Experimental results

formula, source, cell volume
"La2Zn3Ge6 (Cmcm, 44 atoms per cell, 293 K, diffraction)", experimental, "888.6 Å³, or 20.20 Å³ per atom"
"MnSb2O6 (trigonal chiral layered, P321, Z = 3, powder, hexagonal setting, X-ray diffraction)", experimental, "317.2 Å³, or 11.75 Å³ per atom"